Ionization potential
- magnesium (Mg): 7.65 eV
- thallium (Tl): 6.11 eV
- plutonium (Pu): 6.03 eV
- neptunium (Np): 6.27 eV